DFT results

We ran r2SCAN meta-GGA on Ti3Mn2Ga [P4/mmm, No. 123] and found that its net magnetic moment is 0.00 μB/atom. When ZnAl2SnP4 [I-4, No. 82] is calculated with r2SCAN meta-GGA, the net magnetic moment is 0.00 μB/atom. We ran r2SCAN+rVV10 on Cs4NpPu3Se8 [R-3m, No. 166] and found that its net magnetic moment is 0.00 μB/atom. We ran r2SCAN+rVV10 on LiTl2U2S6 [C2/m] and found that its net magnetic moment is 0.00 μB/atom. We ran vdW-DF-cx on full-Heusler TiCo2Si and found that its net magnetic moment is 0.48 μB/atom. In experiments on TiCo2Si (Fm-3m), the saturation moment per atom is 0.49 μB (L2_1 Heusler, 5 K, SQUID magnetometry). When double perovskite Ba2CdReO6 is calculated with r2SCAN meta-GGA, the net magnetic moment is 0.10 μB/atom. In experiments on Ba2CdReO6 (I4/m), the saturation moment per atom is 0.021 μB (polycrystal, 2 K, magnetometry at 7 T). We ran HSE06 hybrid DFT on Mg6GeO8 [Fm-3m, No. 225] and found that its net magnetic moment is 0.00 μB/atom. When AgZn2AlSe4 [I-42m, No. 121] is calculated with HSE06 hybrid DFT, the net magnetic moment is 0.00 μB/atom. We ran r2SCAN meta-GGA on NiPt3Si [Pmma, No. 51] (remark: the magnetic order is undecided) and found that its net magnetic moment is 0.06 μB/atom. When W2As3 [C2/m] is calculated with r2SCAN meta-GGA, the net magnetic moment is 0.00 μB/atom. When HfMoSi [P-62m] is calculated with r2SCAN meta-GGA, the net magnetic moment is 0.19 μB/atom. We ran r2SCAN meta-GGA on Ti5IrGa2 [I4/mmm] and found that its net magnetic moment is 0.00 μB/atom. We ran HSE06+D3 on Sn11TeS24 [R-3, No. 148] and found that its net magnetic moment is 0.00 μB/atom. When Au2CoSn [F-43m, No. 216] is calculated with optB88-vdW, the net magnetic moment is 0.30 μB/atom. When hcp Mg is calculated with r2SCAN meta-GGA, the net magnetic moment is 0.00 μB/atom. When SrPtSb [P-6m2, No. 187] is calculated with r2SCAN meta-GGA, the net magnetic moment is 0.00 μB/atom. When CaSb2RuO6 [R3, No. 146] ([0001] axis strained uniaxially by -1.5%) is calculated with HSE06 hybrid DFT, the net magnetic moment is 0.20 μB/atom. We ran DFT-LDA on VHf3S4Te4 [P3m1] and found that its net magnetic moment is 0.09 μB/atom. When TlNiUS3 [Cmcm] is calculated with r2SCAN meta-GGA, the net magnetic moment is 0.17 μB/atom. We ran r2SCAN meta-GGA on FeRuP [Pnma, No. 62] and found that its net magnetic moment is 1.00 μB/atom. We ran DFT-LDA on Fe2CoAlC [P4/mmm] (at 3 GPa) and found that its net magnetic moment is 0.08 μB/atom. When LaTaTcO6 [P1] is calculated with r2SCAN meta-GGA, the net magnetic moment is 0.00 μB/atom. When Pt2CrAl [I4/mmm, No. 139] is calculated with r2SCAN meta-GGA, the net magnetic moment is 0.00 μB/atom. We ran r2SCAN+rVV10 on CoSi2Bi [P4/nmm] and found that its net magnetic moment is 0.00 μB/atom.